Simulation summary

lithium niobite (LiNbO<sub>2</sub>)
functional: DFT-PBEsol
hole mass (harmonic mean over directions): 0.637 m_e

alpha-sodium manganese dioxide
functional: DFT-PBE
largest atomic moment: 3.07 μB
magnetisation: 0.00 T
size of the spin polarisation at Fermi level: 0.0 %
lead of parallel spins over the best other order: -143 meV per magnetic atom
lab value: ordered moment = 2.92 μB (for Mn)

MoGd<sub>2</sub>O<sub>6</sub> (Ccce)
functional: r²SCAN+rVV10
shear modulus: 51 GPa
Young's modulus: 134 GPa

CuNiCoMo (I-4m2)
functional: PET-OMat-S (machine-learned potential)
shear modulus (Hill average): 71.85 GPa
Young's modulus (Hill average): 193.8 GPa
elastic constant C11: 261.7 GPa
elastic constant C12: 201.4 GPa
elastic constant C13: 174.6 GPa
elastic constant C33: 294.7 GPa